Calculated properties

Ti2AlN in contact with O-terminated diamond(001) was studied in DFT (r2SCAN), where its specific interface energy γ_i equals -6.88 J/m^2.
KCdSb (space group P4/nmm) was studied in r²SCAN+rVV10, where its cell volume per atom equals 31.4 A^3/atom.
Within DFT (r2SCAN), CaMg5As4 (space group P-3m1) is found to have a C11 of 108 GPa, a C12 of 45.3 GPa, a C13 of 26.9 GPa, a C33 of 98.9 GPa, a C44 of 32.4 GPa and a C14 of -10.6 GPa.
ordered In4.5Ga0.5Bi (space group P4/mmm, no. 123) was studied in DFT (r2SCAN), where its mean Bader basin volume V_Bader of In equals 26.2 Å^3, its mean Bader basin volume V_Bader of Ga equals 23.0 Å^3 and its mean Bader basin volume V_Bader of Bi equals 32.6 Å^3.
HfPdAu6 (space group C2/m, no. 12) was studied in DFT (r2SCAN), where its real dielectric function ε_1(633 nm) equals 1.2 and its ε″(633 nm) equals 17.
Within r²SCAN+rVV10, Tl3CeI7 (space group Cm, no. 8) is found to have an average QTAIM charge of Tl of 0.62 e, an average QTAIM charge of Ce of 1.87 e and an average QTAIM charge of I of -0.53 e.
Within r²SCAN+rVV10, Ag2CdSnSe2S2 (space group C2, no. 5) is found to have a shear modulus of 12.4 GPa, an elastic modulus (E) of 34.7 GPa, a Poisson's ratio ν of 0.39, a density of 5.40 g cm⁻³, a bulk modulus under hydrostatic loading of 54.8 GPa and a universal elastic anisotropy index of 1.2.
Within DFT (r2SCAN), NaCaSiO3(OH) (space group P21) (at 300 K) is found to have a lattice contribution to the thermal conductivity parallel to a of 2.4 W/(m K), a κ_lat (b axis) of 3.7 W/(m K) and a κ_L,c of 2.5 W/(m K).
Within DFT (r2SCAN), the (111) surface of rock-salt CrN (space group Fm-3m) (ending in half a plane of Cr over N) is found to have a γ_surf of 3.19 J/m^2.
Within DFT (r2SCAN), Zr2TiGa (space group P4/mmm, no. 123) is found to have a cell volume per atom of 19.6 A^3/atom.
Sr2FeN2 (space group C2/m, no. 12) was studied in DFT (r2SCAN), where its calculated direct gap E_g^dir equals 0.81 eV.
BaSr3Pt5 (space group P-62m, no. 189) was studied in DFT (r2SCAN), where its E_form equals -0.71 eV atom⁻¹.
Within r²SCAN+rVV10, KLiPuSe3 (space group Cmcm, no. 63) is found to have an average QTAIM charge of K of 0.83 e, an average QTAIM charge of Li of 0.86 e, an average QTAIM charge of Pu of 1.82 e and an average QTAIM charge of Se of -1.17 e.
Within r²SCAN+rVV10, the ordered In0.25Ga0.75As(100) surface (space group P-43m, no. 215) (terminated by half a layer of Ga over 2 As) is found to have an outward relaxation of surface Ga atoms relative to the slab center of -1.17 Å.
TiNi2Zn (space group P4/mmm, no. 123) was studied in DFT (r2SCAN), where its E_form equals -0.35 eV atom⁻¹.
Within DFT (r2SCAN), Au2Ga3 (space group P-3m1) is found to have an ε_2^inter(0.5 eV) of 77, an ε_2^inter(0.75 eV) of 60, an ε_2^inter(1 eV) of 54, an ε_2^inter(1.25 eV) of 37, an ε_2^inter(1.5 eV) of 38 and an ε_2^inter(2 eV) of 17.
SiO2 (space group I4_1/amd, no. 141) was studied in PET-OMAD-S+D3(BJ) (machine-learned potential), where its cell volume per atom equals 8.5 A^3/atom. When SiO2 (P3221) is measured, the volume is 12.56 Å³/atom (diffraction).
Within DFT-PBEsol, ScPdIn (space group Cmcm) is found to have a frequency of the lowest Γ-point optical mode (negative values denote imaginary frequencies) of -37.41 cm-1.
Within r²SCAN+rVV10, a-Hf0.49La0.21Zr0.17Al0.13OxNy (N/(N+O) = 0.06) (remark: a learned potential made the glass) is found to have an electronic contribution to the dielectric constant of 4.27 and an ε_s of 19.7.
Within r²SCAN with HSE06's shift, a-As9Sb60Te31 (remark: a learned potential made the glass; this method failed a lab check: Tauc gap, between like materials) is found to have a calculated optical band gap E_g from the Tauc plot of 0.229 eV.
Within r²SCAN+rVV10, a-Ga29Ge13Se58 (remark: a learned potential made the glass) is found to have a density of 4.68 g cm⁻³.
TmAu(110) [Pm-3m] grown on CuI(110) [F-43m] was studied in r²SCAN+rVV10, where its shortest nearest-neighbor distance across the interface equals 2.51 Å and its interfacial dipole shift equals -0.607 eV.
Within vdW-DF2, CaCu2Al3 (space group P6/mmm, no. 191) is found to have a DOS within ~0.2 eV of E_F of 0.291 states/eV per atom.
Within DFT (r2SCAN), GaGeO3 (space group P-31m, no. 162) (T = 600 K) is found to have a median mean free path of heat carriers of 75 nm, a median group speed of heat-conducting phonon modes of 3.9 km s⁻¹ and a median relaxation time τ of the heat carriers of 16 ps.
La3CuSnSe7 (space group P6_3, no. 173) (T = 600 K) was studied in r²SCAN+rVV10, where its median mean free path of heat carriers equals 21 nm, its median group speed of heat-conducting phonon modes equals 2.0 km s⁻¹ and its median relaxation time τ of the heat carriers equals 8.8 ps.
Rb2NaCaBr5 (space group Cmc2_1, no. 36) was studied in r²SCAN+rVV10, where its calculated direct gap E_g^dir equals 4.75 eV.
Tl2NpCl4F2 (space group C2/m, no. 12) was studied in r²SCAN+rVV10, where its magnetization M equals 0.33 μ_B/atom.
Within DFT (r2SCAN), D022 HfGa3 is found to have a line resistivity at 8 nm linewidth and 300 K (square cross-section, r2SCAN) of 29.4 uOhm cm.
Within DFT (r2SCAN), Ta2Nb3Mo (space group Cmmm, no. 65) is found to have a ratio of absorption cross-section to particle volume for a small sphere suspended in water at wavelengths of 400 to 700 nm of 12 μm²/μm³ and a ratio of absorption cross-section to particle volume for a small sphere suspended in water at wavelengths of 700 to 1350 nm of 4.9 μm²/μm³.
Y2Pt3NiAl2 (space group P3m1, no. 156) was studied in PET-OMat-S (machine-learned potential) (remark: without LO-TO splitting), where its top zone-centre optical mode equals 303 cm-1.
Within PET-OMat-S+D3(BJ) (machine-learned potential), Ti2Sn3S6Se4 (space group P3m1, no. 156) is found to have an elastic modulus C44 of 10.55 GPa and a ν_VRH of 0.265.
Within r²SCAN+rVV10 shifted to the HSE06 gap, KInCl2 (space group P4/mmm, no. 123) is found to have a refractive index for 589 nm light polarised normal to the c axis of 2.22 and a refractive index n_c at 589 nm of 2.15.